First-principles data

With r2SCAN, we obtain for C40 CrSi2 (P6222) a percentage lattice strain Δa/a at 1% volume dilatation of 0.35 and a percentage change in lattice constant c for a volume change of 1% of 0.30. With HSEsol, we obtain for the (100) surface of InSnBi (I4mm) (7.2 Å film) (remark: doubtful: it includes the strain energy of another functional's geometry) an E_surf of 0.34 J m-2. Calculations on InGa6P7 (I-4m2) with PBEsol yield a total (electronic + ionic) dielectric constant of 13.0. Calculations on palladium(II) disulfate (P21/c) (calculated at 300 K) with r2SCAN yield a volumetric heat capacity at constant volume of 2.03 MJ/(m³ K). With r2SCAN, we obtain for the neutral point defect Ni_Ru in RuCoNiAl (I-4m2) (32-atom supercell) a mean outward displacement of first-shell atoms from the defect site of -0.046 Å and a largest displacement of a host atom of 0.063 Å. Calculations on TlPbSeI (R3m) with r²SCAN+rVV10 yield an effective mass of holes in the a–b plane of 0.34 m₀ and a hole effective mass along the c axis of 0.43 m₀. With r2SCAN, we obtain for BaSr2LaPd (P4/mmm) a Pd 4d orbital occupancy per atom of 9.4 and a centroid of the occupied Pd 4d PDOS (EF = 0) of -3.37 eV. With PET-OMat-S (machine-learned potential), we obtain for Rb4GaBr5 (I4) a volume per atom of 41.4 A^3/atom. Calculations on free holes in BaSb2 (P21/m) with r²SCAN + spin-orbit coupling (remark: The undoped crystal's own electrons and holes change the coefficient by 10 μV/K or more up to 10²⁰ per cm³ at 300 K, up to 10²⁰ at 600 K and up to 10²⁰ at 900 K, and the second set's often at heavier doping and lower temperature too. Those values, of which some even have their sign reversed, hang on the overlap, and on giving electrons and holes the same relaxation time. r2SCAN can close a real gap) yield a Seebeck coefficient S at T = 600 K and doping concentration 1e+18 cm⁻³ of -35 μV/K, a Seebeck coefficient S at T = 600 K and doping concentration 1e+19 cm⁻³ of -30 μV/K, a Seebeck coefficient S at T = 600 K and doping concentration 1e+20 cm⁻³ of 17 μV/K and a Seebeck coefficient S at T = 600 K and doping concentration 1e+21 cm⁻³ of 32 μV/K. With r2SCAN, we obtain for ZnTeO4 (P2/c) a zinc phonon band centre of 167 1/cm, a tellurium phonon band centre of 251 1/cm and an oxygen phonon band centre of 468 1/cm. Calculations on Ti(0001)/6H SiC(10-10) with r²SCAN+rVV10 yield a shortest interatomic distance across the interface of 2.24 Å. Calculations on monoclinic cerium orthoniobate with r²SCAN+U yield a mean Ce Bader volume of 16.9 Å3, a mean Nb Bader volume of 9.9 Å3 and a mean O Bader volume of 13.8 Å3. Calculations on CuPt-ordered InGaSb2 with r²SCAN+rVV10 yield a reflectivity at 450 nm of 40 %, a reflectivity at 550 nm of 40 %, a reflectivity at 633 nm of 43 % and a reflectivity at 650 nm of 44 %. Calculations on bismuth sulfide bromide (P21/m) ((100)-plane biaxial strain: +0.8%) with DD-r²SCANH yield a computed smallest direct gap of 2.960 eV. Experiment gives BiSBr (Pnma) a smallest direct gap of 2.25 eV (nanostructure, optical absorption). With r2SCAN, we obtain for Y2MgPt4Zn3 (P-4m2) a reflection dip wavelength λ_dip of 420 nm and a dip reflectivity R_dip of 41 %. Calculations on ScCo2ZnGe2 (P-3m1) with PBEsol yield a lowest optical phonon frequency at Γ (imaginary shown as negative) of 135.3 1/cm, an ab-plane electron-phonon resistivity at 300 K of 17.03 μΩ-cm, a c-axis ρe-ph at 300 K of 33.70 μΩ-cm, an electron-phonon coupling constant λ of 0.288 and an electron MFP at 300 K of 6.398 nm. Calculations on CsRbAg2I4 (I222) with r²SCAN+rVV10 yield a computed band gap of 2.52 eV. With r2SCAN, we obtain for MoCo3 (R-3m) a heat of formation of 0.12 eV atom⁻¹. Experimentally, MoCo3 (P63/mmc) has a formation enthalpy of -21.2 kJ/mol (298 K, solid-electrolyte emf data). Calculations on Ti4CN3 (R-3m) with r²SCAN+DMFT at 600 K with no U on the anions yield a DMFT optical spectral weight below 0.5 eV relative to band theory of 91 %, a T_vis of a 10 nm metal film from DMFT of 62 %, an α_sol (flat surface, DMFT) of 38.5 %, an optical absorption coefficient α at λ = 5000 nm (DMFT) of 57.8 per μm, a reflectance at a wavelength of 5000 nm from dynamical mean-field theory of 95 % and a PM-phase bandgap Eg in the DMFT calculation of optical spectra of 0.0 eV. With r2SCAN, we obtain for Sr4BiO7 (P21) a single-crystal elastic constant C11 of 165 GPa, a single-crystal elastic constant C12 of 49.7 GPa, a single-crystal elastic constant C13 of 80.0 GPa, a single-crystal elastic constant C22 of 118 GPa, a single-crystal elastic constant C23 of 56.9 GPa and a single-crystal elastic constant C33 of 143 GPa. Calculations on KSbS2 (C2/c) with r2SCAN yield a lowest optical phonon frequency at Γ (imaginary shown as negative) of 50.36 1/cm, a lattice thermal conductivity at 300 K, averaged over x, y and z of 1.335 W m⁻¹ K⁻¹ and an average κL at 300 K (isotopically pure) of 1.339 W m⁻¹ K⁻¹. In experiments on KSbS2 (C2/c), the thermal conductivity is 1.58 W/(m K) (300 K). Calculations on BaAg2Pa2S7 (I4/mmm) with r²SCAN+rVV10 yield an electron DOS effective mass of 8.4 m₀, a Nc at 300 K of 6.1e+20 per cm³, an energy separation to the next conduction band of 0.00 eV, a hole effective mass mh* of 0.58 m₀, a hole density-of-states effective mass of 1.4 m₀ and a NV (300 K) of 4.2e+19 per cm³. With r2SCAN, we obtain for Zr6CuAu (Pm-3) a Drude plasma frequency of 3.82 eV, a Fermi-surface rms average of vF of 3.04 ×10⁵ m/s and a λ × ρ0 of 11.9 ×10⁻¹⁶ Ω m². Calculations on IrPtSb4 (P21/c) with r2SCAN yield a reflectivity at 450 nm of 55 %, a reflectivity at 550 nm of 54 %, a reflectivity at 633 nm of 50 % and a reflectivity at 650 nm of 50 %.